When Sr3In [P4/mmm] is calculated with r²SCAN, the avg. Bader vol. (Sr) is 39.9 Å^3 and the avg. Bader vol. (In) is 59.7 Å^3.
We ran r²SCAN on the vacancy-B pair (V_N–B_Si) in β-trisilicon tetranitride and found that its complex binding energy (positive = bound) for B_Si^- + V_N^3+ -> (B_Si-V_N)^2+ is 4.03 eV and its complex binding energy (positive = bound) for B_Si^- + V_N^+ -> (B_Si-V_N)^0 is 2.80 eV.
When TbRhGe2 [Immm] is calculated with r²SCAN, the average net Bader charge per Tb atom is 1.62 e, the average net Bader charge per Rh atom is -1.01 e and the average net Bader charge per Ge atom is -0.30 e.
We ran r²SCAN on MgGa2O4 (magnesium gallium oxide) [R3m] and found that its formation energy is -2.36 eV per atom.
When Ni2AuAl [P4/mmm] (using the Ni2AuGa cell parameters) is calculated with GGA-PBEsol, the magnetization M is 0.00 μB/atom.
When Rb2USCl5 [I4mm] is calculated with r2SCAN+U, the energy above the hull (EAH) is 69 meV atom⁻¹ and the mass density is 3.65 g cm⁻³.
When Dy5Ni2Sb [I4/mcm] is calculated with r²SCAN, the formation energy is -0.59 eV per atom.
We ran r2SCAN+U on MgMn4O8 [P-1] and found that its T_CW is -26 K.
We ran AM05 on Ag7AsS6 [P213] and found that its lattice parameter along the a axis is 10.389 Å. When it is measured, a = 10.475 Å (diffraction).
When Sc2VCo3 [P63/mmc] is calculated with r²SCAN, the stiffness coefficient c11 is 263 GPa, the stiffness coefficient c12 is 87.3 GPa and the stiffness coefficient c44 is 33.3 GPa.
We ran r²SCAN on Nb3SiC [Cmcm] and found that its λ is 0.46, its relative contribution of the three lowest phonon branches to λ is 20 %, its superconducting transition temperature is 1.2 K, its anisotropic superconducting transition temperature is 1.3 K, its critical temperature T_c estimated with McMillan's equation is 1.3 K and its superconducting transition temperature from the Allen–Dynes formula is 1.4 K.
We ran r²SCAN on YMoN3 [P21/m] (remark: has imaginary modes; without LO-TO splitting) and found that its ω_max(Γ) is 936 cm-1.
When CsCl-type barium monosulfide (under an applied pressure of 3 GPa) is calculated with LDA (remark: doubtful), the orientationally averaged effective hole mass (harmonic average) is 0.423 m_e.
We ran r²SCAN on AgCrSnS4 [Imma] and found that its energy above the hull (EAH) is 0.0 meV atom⁻¹, its E_coh per atom is 3.73 eV per atom, its mass density is 4.69 g cm⁻³ and its ΔE_f with SOC is -0.667 eV per atom. In experiments on AgCrSnS4 (cubic, Fd-3m), the density is 4.61 g/cm³ (polycrystal, directly measured, below X-ray density).
When Ti2VC2 [R-3m] is calculated with r²SCAN, the formation energy is -0.77 eV per atom.
We ran HSE on Y2AuGe [Amm2] and found that its formation energy is -0.98 eV per atom.
We ran r²SCAN on Ca3Au2Si4 [C2/m] and found that its stiffness coefficient c46 is -8.1 GPa.
When interstitial Mg (Mg_i) in ordered Mg0.8Zn0.2Se [R3m] (growth conditions most conducive to defect formation) is calculated with r2SCAN+rVV10 with HSE06 band edges (remark: further charges may be stable), the E_f(q = +2, E_F = E_VBM) is -1.81 eV.
When V3Ir5 [Amm2] is calculated with r²SCAN, the ρλ product along the least favorable axis is 23.5 ×10⁻¹⁶ Ω m².
When Li5Mn3(PO4)4 [Pm] is calculated with r2SCAN+U, the saturation magnetization is 0.56 T and the electron spin polarisation at ε_F is 100 %.
We ran r2SCAN+rVV10 on Ba2Zr6BCl17 [I4/m] and found that its average net Bader charge per Ba atom is 1.65 e, its average net Bader charge per Zr atom is 1.90 e, its average net Bader charge per B atom is -2.36 e and its average net Bader charge per Cl atom is -0.72 e.
We ran r²SCAN on LaRh2Cu4 [I4/mmm] and found that its bulk modulus B_0 is 143 GPa.
We ran r²SCAN on Sr2CaO3 [P-3m1] and found that its dimensionless Fröhlich coupling strength for electrons is 2.49, its electron-polaron binding energy E_b is 159 meV, its electron polaron effective mass is 0.92 m_e, its hole Fröhlich parameter α_h is 4.21, its binding energy of the hole polaron is 276 meV and its hole polaron effective mass is 4.1 m_e.
We ran r²SCAN on Ag3AuZn2 [C2/m] and found that its silver 4d occupation number per atom is 9.9, its silver 4d band centre (filled states only, Fermi level at zero) is -4.94 eV, its gold 5d occupation number per atom is 9.8, its gold 5d band centre (filled states only, Fermi level at zero) is -4.76 eV, its zinc 3d occupation number per atom is 10 and its zinc 3d band centre (filled states only, Fermi level at zero) is -7.64 eV.